First-principles data

Within LDA, orthorhombic Al$_{2}$InAs$_{3}$ [Pmn2$_{1}$, orthorhombic] is found to have a V/N of 24 Å^3/atom.

GaAl2BN4 [I-4] was studied in GGA-PBEsol, where its V/N equals 9 Å^3/atom.

face-centered cubic Pt was studied in r²SCAN, at 300 K with vibrations, where its V/N equals 15 Å^3/atom. As measured, it has a volume of 15.08 Å³/atom (diffraction).

PdFeTe2 [P-3m1] was studied in PET-OMat-S (machine-learned potential), where its V/N equals 20 Å^3/atom.

Within r²SCAN, Ga$_{5}$Er$_{3}$O$_{12}$ garnet is found to have a V/N of 11 Å^3/atom. Measurements on it find a volume of 11.50 Å³/atom (diffraction).

Within r²SCAN, SrCaAg [C2/m] is found to have a V/N of 35 Å^3/atom.

Sn5CdTe3Se3 [P1] was studied in r²SCAN, where its V/N equals 30 Å^3/atom.

Within SevenNet-l3i5 (machine-learned potential), orthorhombic WCo$_{2}$Ge$_{2}$ [Fmmm, orthorhombic] is found to have a V/N of 14 Å^3/atom.

Within r²SCAN, Fe5Ga2Si [R-3m] (no spin) is found to have a V/N of 11 Å^3/atom.

orthorhombic VNO$_{2}$F$_{6}$ [Cmmm, orthorhombic] (pressure: 1 GPa) was studied in HSE06+D3(BJ), where its V/N equals 12 Å^3/atom.

rhombohedral CrRbF$_{6}$ [R-3, rhombohedral] was studied in HSEsol, where its V/N equals 15 Å^3/atom.

trigonal CeAgLiCl$_{6}$ [P-31c, trigonal] was studied in r²SCAN+rVV10, where its V/N equals 24 Å^3/atom.

Within HSEsol, cubic PaRb$_{2}$Cl$_{6}$ [Fm-3m, cubic] is found to have a V/N of 32 Å^3/atom.

orthorhombic PtIr$_{2}$Rh [Pmm2, orthorhombic] was studied in r²SCAN, where its V/N equals 14 Å^3/atom.

hexagonal TiPo [P6$_{3}$/mmc, hexagonal] was studied in r²SCAN, where its V/N equals 26 Å^3/atom. Experimentally, it has a volume of 22.66 Å³/atom (diffraction).

Within r²SCAN+rVV10, PdSn4Se3 [Pm] is found to have a V/N of 25 Å^3/atom.

hexagonal Mg$_{6}$Ba$_{5}$ [P-6m2, hexagonal] was studied in GGA-PBEsol, where its V/N equals 38 Å^3/atom.

Within r²SCAN, cubic Ni$_{6}$Nd$_{3}$Si$_{2}$ [Im-3m, cubic] is found to have a V/N of 16 Å^3/atom.

Within PET-OMAD-S (machine-learned potential), rhombohedral TaHf$_{2}$C$_{2}$ [R-3m, rhombohedral] is found to have a V/N of 14 Å^3/atom.

monoclinic MoW$_{2}$S$_{4}$Te$_{2}$ [Cm, monoclinic] was studied in r²SCAN+D3(BJ), where its V/N equals 20 Å^3/atom.

Within r²SCAN+rVV10, trigonal Ni$_{2}$TeS$_{2}$ [P-3, trigonal] is found to have a V/N of 18 Å^3/atom.

HgCdCl4 [C2/m] was studied in r²SCAN+rVV10, where its V/N equals 25 Å^3/atom.

Within LDA, tetragonal O [P4$_{2}$/mnm, tetragonal] (pressure: 4 GPa) is found to have a V/N of 11 Å^3/atom.

Within r²SCAN+rVV10, triclinic Hf$_{5}$Cs$_{8}$O$_{2}$H$_{2}$F$_{30}$ [P-1, triclinic] is found to have a V/N of 17 Å^3/atom.